Computed values

Task: estimate the PET-OMat-S (machine-learned potential) result for tetragonal ordered Mg₀.₅Hg₀.₅S in P-4m2 (-2% (001) biaxial strain).
Answer: volume per atom 24.6 A^3/atom

Q: What does r2SCAN+U+rVV10 give for dittmarite-type KMnPO₄·H₂O?
A: The volume per atom is 11.3 A^3/atom.

Q: What does r²SCAN give for tetragonal PbThSe in P4/nmm?
A: The volume per atom is 27.7 A^3/atom.

Q: What does GGA-PBEsol give for hcp osmium?
A: The volume per atom is 13.9 A^3/atom.
Experimentally, it has a volume of 13.98 Å³/atom (diffraction).

Q: What does r²SCAN give for trigonal sodium aluminum sulfate (NaAl(SO₄)₂) in P-3?
A: The volume per atom is 11.7 A^3/atom.

Task: estimate the r2SCAN+rVV10 result for triclinic RbTlPb₂S₃ in P-1.
Answer: volume per atom 30.2 A^3/atom

Task: estimate the r²SCAN result for triclinic Ba₄SnPb₃S₈ in P1.
Answer: volume per atom 30.8 A^3/atom

Q: What does GGA-PBE give for tetragonal Fe₂WO₆ in P4₂/mmc?
A: The volume per atom is 34.0 A^3/atom.
In the lab, Fe2WO6 (Pbcn) shows a volume of 10.59 Å³/atom (diffraction).

Q: What does BEEF-vdW give for cubic Na₁₆W₅Mo₃O₃₂ in P-43m?
A: The volume per atom is 14.2 A^3/atom.

Task: estimate the PET-OMAD-S (machine-learned potential) result for rhombohedral ordered Hg₀.₅Cd₀.₅Se in R3m.
Answer: volume per atom 28.5 A^3/atom

Task: estimate the GGA-PBEsol result for tetragonal HfSiC₂ in P-4m2.
Answer: volume per atom 13.0 A^3/atom

Task: estimate the PET-OMAD-S (machine-learned potential) result for half-Heusler ScPtSb.
Answer: volume per atom 21.0 A^3/atom